First-principles data

| Crystal | Symmetry | Case | experiment | Theory | Result |
|---|---|---|---|---|---|
| (100) GaZn$_2$Ti$_3$ surface | Cmmm | - | - | DFT-r2SCAN | work function 4.0 eV |
| rhombohedral lanthanum iron oxide | R$\bar{3}$c | -2.4% equibiaxial strain in (0001) | unstrained LaFeO3 (Pnma): volume = 12.14 Å³/atom (275 K, diffraction) | MACE-MPA-0 (machine-learned potential) | cell volume per atom 12 A^3/atom |
| InKSb | C2/m | - | - | r2SCAN+rVV10 | distance to the convex hull 14 meV per atom; energy of cohesion 2.61 eV per atom; mass density 4.29 g/cm3; E$_{form}$ (SOC) -0.489 eV per atom |
| HfZrO4 | P-4m2 | +4.5% shear strain between [001] and [110] | - | SCAN0 | computed smallest valence-to-conduction band gap at the same k-point 7.195 eV |
| La2YCu9 | R-3m | - | - | DFT-r2SCAN | shear modulus of elasticity 33.7 GPa; modulus of elasticity 90.7 GPa; Poisson's ratio σ 0.34; mass density 7.95 g/cm3; hydrostatic bulk modulus 97.1 GPa; universal anisotropy index A^U 0.08 |
| triiron aluminide | P2/m | - | - | DFT-r2SCAN | ε$_2$^inter(0.5 eV) 41; ε$_2$^inter(0.75 eV) 36; ε$_2$^inter(1 eV) 30; ε$_2$^inter(1.25 eV) 27; ε$_2$^inter(1.5 eV) 23; ε$_2$^inter(2 eV) 18 |
| SrCaZnBi2 | Cmc21 | - | - | r2SCAN+rVV10 | Zn a-axis RMS displacement at 298 K 0.111 Å; root-mean-square displacement of zinc atoms along b at 298 K 0.128 Å; root-mean-square displacement of zinc along the c axis at 298 K 0.136 Å; Bi a-axis RMS displacement at 298 K 0.094 Å; root-mean-square displacement of bismuth atoms along b at 298 K 0.102 Å; root-mean-square displacement of bismuth along the c axis at 298 K 0.120 Å |
| Ag$_3$Au$_2$ | Immm | - | - | DFT (LDA) | E$_{form}$ -0.1 eV per atom |
| PtCo$_2$Si$_2$ | P4/mbm | - | - | DFT-r2SCAN | ⟨V$_{Bader}$⟩(Co) 10.7 Å3; ⟨V$_{Bader}$⟩(Pt) 17.0 Å3; ⟨V$_{Bader}$⟩(Si) 9.9 Å3 |
| Ga$_2$AuMg | Cmcm | - | - | DFT-r2SCAN | ε′(633 nm) -5.7; dielectric loss factor ε″ at 633 nm wavelength 27 |
| Nb$_5$Ti | Cmmm | - | - | DFT-r2SCAN | ε$_2$^inter(0.5 eV) 150; ε$_2$^inter(0.75 eV) 60; ε$_2$^inter(1 eV) 28; ε$_2$^inter(1.25 eV) 19; ε$_2$^inter(1.5 eV) 16; ε$_2$^inter(2 eV) 15 |
| YLiO$_2$ | Pnma | - | YLiO2 (phase not stated): density = 4.12 g/cm³ | DFT-r2SCAN | distance to the convex hull 0.0 meV per atom; energy of cohesion 6.02 eV per atom; mass density 4.29 g/cm3 |
| CuK$_2$P$_2$O$_7$ | Pnma | - | - | DFT-r2SCAN | m*$_{DOS}$ (electrons) 18 m₀; conduction band effective density of states N$_c$ at 300 K 1.9e+21 cm^-3; energy distance to the next-lowest conduction band with the same spin orientation 0.00 eV; effective hole mass 39 m₀; m$_h$* (DOS) 15 m₀; valence-band effective DOS at 300 K 1.4e+21 cm^-3 |
| CrBiTe2 | R-3m | at 1.5 GPa | - | DFT-PBEsol | relative volume change -3.372 % |
| C3H10BaNO9P3 | P-1 | - | - | r2SCAN+rVV10 | distance to the convex hull 116 meV per atom; energy of cohesion 4.65 eV per atom; mass density 2.71 g/cm3 |
| (010) trirubidium arsenate surface | Pnma | Rb termination above O | - | DFT-r2SCAN | γ$_{surf}$ 0.4 J/m2 |
| Ba$_2$CN$_2$Cl$_2$ | C2/m | - | - | HSE06+BSE | lowest direct exciton binding energy 1.514 eV; lowest bright exciton energy 4.462 eV; refractive index at 589 nm including excitonic effects 1.907 |
| RuZrSb | F$\bar{4}$3m | Pb-for-Sb substitution (Pb$_{\mathrm{Sb}}$), Pb doping level: 12.5% | - | DFT-PBEsol | density of states within about 0.4 eV of the Fermi energy 1.099 states/eV per atom |
| TaMoRu3Co3 | P-4m2 | - | - | DFT-r2SCAN | mass density 12.12 g/cm3; mean NN distance 2.630 Å; lattice parameter a 3.741 Å; c lattice constant 7.412 Å; average Mo-site bond length (12 nearest neighbors) 2.640 Å |
| TiGe | Cmcm | - | - | DFT-r2SCAN | bulk modulus B 134 GPa |
| Cr3Al | Pm-3n | - | - | DFT-r2SCAN | CIELAB lightness 75; CIE 1976 a* coordinate -2; colour coordinate b* -1; C*$_{ab}$ 2 |
| Pd$_4$Mg$_4$Si$_3$ | C2/c | - | - | DFT-r2SCAN | Drude plasma frequency 3.29 eV; r.m.s. Fermi speed 5.51 ×10⁵ m/s; ρ$_{0λ}$ product 27.5 ×10⁻¹⁶ Ω m²; lowest plasma frequency ω$_p$ 2.78 eV; maximum plasma energy ħω_p 3.69 eV; ρλ along the most favorable axis 22.5 ×10⁻¹⁶ Ω m² |
| PtAgAsO$_6$ | P$\bar{3}$1c | - | - | DFT-r2SCAN | bulk modulus B 122 GPa |
| Sc$_4$ZnSe$_3$ | Cmmm | - | - | DFT-r2SCAN | N(E$_F$) 0.33 per eV per atom |